CaLuHfO₃N [Pnma] by an estimate of Ce³⁺'s light (PBEsol ΔSCF and a learned potential's force constants) -> estimated Ce³⁺ Stokes shift 0.26 eV, estimated bandwidth of each component of the Ce³⁺ emission doublet at 300 K 210 meV
Tl₅NbS₄Cl₂ [Amm2] by r2SCAN+rVV10 -> calculated minimum direct energy gap 2.09 eV, calculated band gap in the presence of spin-orbit coupling 1.77 eV
HfVCAs [P63mc] by r²SCAN -> Hf 5d partial density of states at the Fermi level per eV per Hf atom 0.18, V 3d partial density of states at the Fermi level per eV per V atom 0.41, C 2p partial density of states at the Fermi level per eV per C atom 0.034, As 4s partial density of states at the Fermi level per eV per As atom 0.009, As 4p partial density of states at the Fermi level per eV per As atom 0.062
La₃CTe [P2₁/m] by r2SCAN+rVV10 -> site-resolved magnetic moment (C) -0.04 μ_B
Sr2AuIn3 [Cm] by GGA-PBEsol -> frequency of the lowest Γ-point optical mode (negative values denote imaginary frequencies) 57.17 cm^-1, λ_e-ph 0.366, electron MFP at 300 K 6.370 nm
C₉H₁₆O₅Si₂ [C2/c] by r2SCAN+rVV10 -> electron effective mass for density of states calculations 1.9 m0, effective conduction band density of states (300 K) 6.7e+19 cm⁻³, energy difference between the first and second conduction bands 0.03 eV, hole effective mass 14 m0, density of states effective mass of holes 13 m0, effective valence band density of states (300 K) 1.2e+21 cm⁻³
Pd₅Sb₂Te₂ [C2/m] by r²SCAN -> bare Drude plasma energy 3.53 eV, lowest bare plasma energy over all polarisations 2.92 eV, lowest bulk plasmon energy 15.14 eV, plasmonic quality factor −ε_1/ε_2 at 633 nm 0.64, solar absorptance of an opaque sample 35 %, light transmittance τ_v of a 10 nm layer 29 %
Sr₂HgO₂Cl₂ [C2/m], (001) biaxial strain, ε_∥ = +1%, ε_⊥ = 0 by HSE06+BSE -> E_b^exc of the direct-exciton ground state 1.407 eV, lowest bright exciton energy 4.545 eV, n_BSE(589 nm) 1.966
Sr2Pt6Sn [C2/m] by GGA-PBEsol (remark: without LO-TO splitting) -> ω_max(Γ) 230 cm^-1
zinc blende SnGe by r²SCAN -> B_0 54 GPa
Ni₆SiSb [P4/mmm] by r²SCAN -> V/N 11.5 Å3/atom
Ti₃TaN [Pm-3m] by RPA@r2SCAN -> ΔE_f -0.71 eV/atom
Fr3InP2 [Ibam] by r2SCAN+rVV10 -> n(In 5s) per atom summed over filled states 1.1, indium 5s band centre (filled states only, valence band top at zero) -5.33 eV, n(In 5p) per atom summed over filled states 1.8, n(P 3p) per atom summed over filled states 4.3, phosphorus 3p band centre (filled states only, valence band top at zero) -1.12 eV
Ag₃Mg₆ZnAl₂Te₁₂ [I-42m] by r²SCAN -> ΔE_f -0.69 eV/atom
W₃B₂ glass by r²SCAN (remark: a learned potential made the glass; this method failed its lab check) -> κ_e + κ_L at 600 K 9.25 W/m·K
KNiIO₆ [P312], at a temperature of 300 K by r²SCAN -> lattice thermal conductivity 9.1 W/m·K, k_L (no isotope scattering) 9.2 W/m·K, lattice thermal conductivity at a grain size of 100 nm 6.5 W/m·K, lattice thermal diffusivity 4.4 mm²/s, ρc_v 2.08 MJ/(m³ K), heat-capacity-weighted anharmonic linewidth-to-frequency ratio in percent 0.97
HgTiI3 [P-6c2] by r2SCAN+U+rVV10 shifted to the HSE06 gap -> static refractive index n(0) 2.41, electronic contribution to the dielectric constant 5.82, n(589 nm) 2.60, long-wavelength birefringence 0.201, birefringence at 589 nm 0.161, direct optical absorption onset E_onset at 1 μm⁻¹ 1.21 eV
Au2InSnSb2 [R3m] by HSE -> frequency of the lowest Γ-point optical mode (negative values denote imaginary frequencies) 34.51 cm^-1
Ti2PtCu3 [Fddd] by r²SCAN -> bare Drude plasma energy 2.28 eV, lowest bare plasma energy over all polarisations 1.85 eV, lowest bulk plasmon energy 13.08 eV, solar absorptance of an opaque sample 44 %, light transmittance τ_v of a 10 nm layer 22 %, width of the hyperbolic region 0.00 eV
Au₄InGaAl₂S₈ [Amm2] by SCAN (remark: doubtful: it includes the strain energy of another functional's geometry) -> ΔE_f -0.55 eV/atom
Y₅Ru₂Zn [I4/mcm] by r²SCAN -> size of the Zn NMR quadrupolar coupling C_Q 0.399 MHz, position of the highest-frequency peak in the zinc NQR spectrum 0.120 MHz
CsMnAs [P4/nmm], at a temperature of 300 K by r2SCAN+rVV10 -> intragranular κ_lat along the a axis (grain size 100 nm) 2.8 W/m·K, intragranular κ_lat along the b axis (grain size 100 nm) 2.8 W/m·K, phonon thermal conductivity in the c direction inside one 100 nm grain 0.91 W/m·K
LaNb7O19 [P321], La 3d core level, reference: fcc lanthanum, in space group 225 by r²SCAN -> initial-state contribution to the core-level shift -2.93 eV
Ta₂Nb₂Re₃ [I4/mmm] by GGA-PBEsol -> shear modulus of elasticity 136 GPa, E 352 GPa